Computed values

Formula & Symmetry & Case & Functional & Remark & Result & measured \\
\hline
Nb$_{2}$Co & I4/mcm & - & r2SCAN+DMFT at 600 K with a fixed double counting & - & magnetic-ion share of the DMFT DOS at the gap edge where that share is smaller (0 if gapless or if a wide band sets the gap) 0.00 % & - \\
ScFe$_{4}$Zn & F$\bar{4}$3m & - & r2SCAN & - & magnetization M 1.50 μB per atom & - \\
K$_{2}$TiO$_{3}$ (potassium metatitanate) & Cmcm & interstitial hydrogen & r2SCAN with HSE06 band edges & - & charge-state transition level (+/−) referenced to the VBM 3.76 eV; charge-state transition level (+/−) under the CBM 1.43 eV & - \\
TaV(PO$_{4}$)$_{3}$ & R3c & - & r2SCAN+U shifted to the HSE06 gap & - & long-wavelength index of refraction 1.79; ion-clamped dielectric constant 3.20; index of refraction at 589 nm 1.84; birefringence Δn at long wavelengths 0.014; Δn at 589 nm 0.015; energy at which direct absorption first reaches 1 per micrometre 2.88 eV & - \\
B2 LaIn & - & (111) slab, top layer In, then La & r2SCAN & - & WF 3.98 eV & - \\
Sr$_{2}$CuCl$_{6}$ & P2$_{1}$/c & - & r2SCAN+rVV10 & - & highest phonon frequency ω$_{max}$ 310 cm⁻¹; zone-center wavenumber ν$_{LO}$ of the highest longitudinal mode 309 cm⁻¹; centroid of the phonon DOS 151 cm⁻¹; Debye temperature θ$_{D}$ from the average phonon frequency 290 K; maximum phonon gap 37 cm⁻¹; zero-point energy 28.1 meV/atom & - \\
Ti$_{3}$Nb$_{2}$C$_{4}$ & C2/m & silicon substituting for carbon (next to 1 Nb and 5 Ti), 1-in-12 replacement & PBEsol & - & ΔE$_{sub}$ 3.02 eV & - \\
PrCoSb$_{2}$ & P4/nmm & (101) slab, top layer Sb, then CoSb & r2SCAN & - & tensile surface stress τ averaged over in-plane directions 0.8 N/m & - \\
Cr2GeN & Cmcm & - & r2SCAN & - & magnetization M 0.00 μB per atom & - \\
BiThNSe$_{2}$ & P4/nmm & - & r2SCAN+rVV10 & - & formation enthalpy -1.32 eV/atom & - \\
Ca$_{6}$GeO$_{8}$ & Fm$\bar{3}$m & hole carriers & r2SCAN with spin–orbit coupling & - & absolute Seebeck coefficient S(T = 900 K) at doping level N = 1e+18 cm⁻³ 851 μV K⁻¹; absolute Seebeck coefficient S(T = 900 K) at doping level N = 1e+19 cm⁻³ 652 μV K⁻¹; absolute Seebeck coefficient S(T = 900 K) at doping level N = 1e+20 cm⁻³ 454 μV K⁻¹; absolute Seebeck coefficient S(T = 900 K) at doping level N = 1e+21 cm⁻³ 255 μV K⁻¹ & - \\
perovskite samarium chromite & - & - & BEEF-vdW & 4f moments left out & site-resolved spin magnetic moment of Cr 2.33 μB & - \\
Nb3Al on amorphous Al2O3 & - & - & r2SCAN & a learned potential made the glass & electrode work function (WF) after interface cleavage 3.890 eV; rigid work of separation 1.981 J/m^2 & - \\
ZnTe (zinc telluride) & P3m1 & - & r2SCAN & - & softest optical mode frequency at q = 0 (negative if unstable) 21.21 cm⁻¹; Tr(κ$_{L}$)/3 at room temperature 14.61 W/(m·K); basal-plane (⊥ c) lattice thermal conductivity at room temperature 15.67 W/(m·K); c-axis κ$_{lat}$ at room temperature 12.49 W/(m·K); average lattice thermal conductivity of the isotopically pure crystal at room temperature 15.11 W/(m·K) & ZnTe (F-43m): thermal conductivity 18 W/(m K) (300 K); ZnTe (cubic, F-43m): thermal conductivity 0.18 W/(cm K) (300 K) \\
CaNiRh2B & P4/mmm & - & r2SCAN & - & real permittivity ε′ at 633 nm 0.14; imaginary part of the dielectric function at 633 nm 28 & - \\
ordered Mg$_{0.25}$Zn$_{0.75}$WO$_{4}$ & P2 & neutral zinc-on-tungsten antisite (site 1 of 3), 24-atom supercell & HLE16 & - & calculated widest DOS gap near the Fermi level E$_{F}$ 1.434 eV; calculated energy gap between occupied and unoccupied states 0.000 eV & - \\